Calculated properties

Crystal	Space group	Case	Theory	Result	measured
Cs2Cu2S4U	No. 12	-	r2SCAN+rVV10	cesium electric field gradient (Vzz) -10.7 ×10²¹ V/m²; electric field gradient asymmetry η at the cesium nucleus 0.02; Cs NQCC (absolute value) 0.885 MHz; highest Cs NQR frequency 0.190 MHz; copper electric field gradient (Vzz) -1.40 ×10²¹ V/m²; electric field gradient asymmetry η at the copper nucleus 0.23	-
ordered In0.25Ga0.75P	No. 160	lattice fixed to that of InGa3As4	DFT-PBEsol	theoretical lowest direct band-gap energy E_dir 0.360 eV	-
chalcopyrite LiGaTe2	I-42d	-	PBE0	a-axis lattice constant 6.354 Å; cell parameter along the c axis 11.829 Å	a = 6.338, c = 11.701 Å (chalcopyrite, 300 K, powder XRD)
MgPbS2	No. 166	-	DFT (r2SCAN)	theoretical direct gap Eg^dir 1.90 eV; theoretical band gap with SOC 0.92 eV	-